Computed values

Crystal, Symmetry, System, Method, Remark, Result, observed
CaFe2PN, #63, -, DFT-r2SCAN, -, mean Bader charge (Ca) 1.44 e; mean Bader charge (Fe) 0.64 e; mean Bader charge (P) -1.18 e; mean Bader charge (N) -1.55 e, -
C12H10Cl2N2, #2, -, r²SCAN+rVV10, -, elastic constant (C45) -2.2 GPa; elastic constant (C46) 0.6 GPa; elastic constant (C56) 0.6 GPa, -
Ni2SnSb, #187, -, DFT-r2SCAN, -, colour CIELAB (L*) 77; colour CIELAB (a*) 1; colour CIELAB (b*) 7; colour CIELAB (C*) 7, -
ZnInGaTe2Se2, #1, at 600 kelvin, r²SCAN+rVV10, -, lattice thermal conductivity 2.4 W/(m K); isotopically pure lattice thermal conductivity 2.4 W/(m K); lattice thermal conductivity in 100 nm grains 1.5 W/(m K); lattice thermal diffusivity 1.7 mm²/s; isochoric heat capacity 1.43 MJ/(m³ K); heat capacity weighted anharmonic linewidth percent of frequency 2.5, -
CaCuGe2O6, #15, -, DFT-r2SCAN, -, computed band gap 0.91 eV, -
MgMoO4, #15, -, r²SCAN+rVV10, -, electron effective mass 2.54 electron masses, -
Hf3TaB4, #6, -, DFT-r2SCAN, -, permittivity at 633 nm (ε1) 9.9; permittivity at 633 nm (ε2) 15, -
CaLaY2In4, #166, -, DFT-r2SCAN, -, quadrupole coupling size (La) 16.9 MHz; highest NQR line (La) 3.62 MHz; field gradient Vzz (Y) -0.35 ×10²¹ V/m²; field gradient's asymmetry (Y) 0.00, -
ZrTiNi4, #216, -, DFT-r2SCAN, -, interband ε2 (0.5 eV) 72; interband ε2 (0.75 eV) 63; interband ε2 (1 eV) 62; interband ε2 (1.25 eV) 68; interband ε2 (1.5 eV) 45; interband ε2 (2 eV) 26, -
ScZr3Mo8, #160, -, DFT-r2SCAN, -, field gradient Vzz (Sc) 0.04 ×10²¹ V/m²; field gradient's asymmetry (Sc) 0.00; quadrupole coupling size (Sc) 0.237 MHz; highest NQR line (Sc) 0.051 MHz, -
CaFe2O4-type MgAl2O4, -, "magnesium antisite on the aluminum site (MgAl), Wyckoff 4c, x = 0.06, y = 0.25, z = 0.38", r²SCAN with HSE06 band edges, further charges may be stable, unpaired electrons (charge 0) 1; unpaired electrons (charge -1) 0.00, -
Hf4TiZn5, P4/mmm, "(110) surface, 6.8 Å film", HISS+SOC, "doubtful: the k-mesh, or the interpolation on it, may be too coarse", work function 4.54 eV, -
Ni10SnP3, #164, -, DFT-r2SCAN, -, volume 11.4 Å³ per atom, volume 11.68 Å³/atom (diffraction)
post-perovskite MgGeO3, Cmcm, +1% biaxial strain in the (100) plane, DFT-PBEsol, -, "energy relative to the unstrained cell 2.457 meV/atom; mean in-plane stress, positive in tension 4.195 GPa", -
PtNi2Ge4, #166, (0001) plane strained biaxially by -2.4%, PET-OMat-S (machine-learned potential), -, volume 15.2 Å³ per atom, -
Ba3MgTaNbO9, #156, at 300 kelvin, DFT-r2SCAN, -, lattice thermal conductivity 5.1 W/(m K); isotopically pure lattice thermal conductivity 5.1 W/(m K); lattice thermal conductivity in 100 nm grains 3.6 W/(m K); lattice thermal diffusivity 2.1 mm²/s; isochoric heat capacity 2.44 MJ/(m³ K); heat capacity weighted anharmonic linewidth percent of frequency 1.9, -